CoAl2 [I4/mmm] / PBEsol / mean atomic volume 13 Å^3/atom
K4NaCe3O8 [R-3m] / r²SCAN+U / mean atomic volume 17 Å^3/atom
WPt2 [I4/mmm] / PET-OMAD-S (machine-learned potential) / mean atomic volume 15 Å^3/atom
rutile tin dioxide, -1.2% uniaxial strain along [100] / rigid-ion Morse (force field) / mean atomic volume 12 Å^3/atom; vs measured: unstrained SnO2 (P42/mnm): volume = 11.92 Å³/atom (diffraction)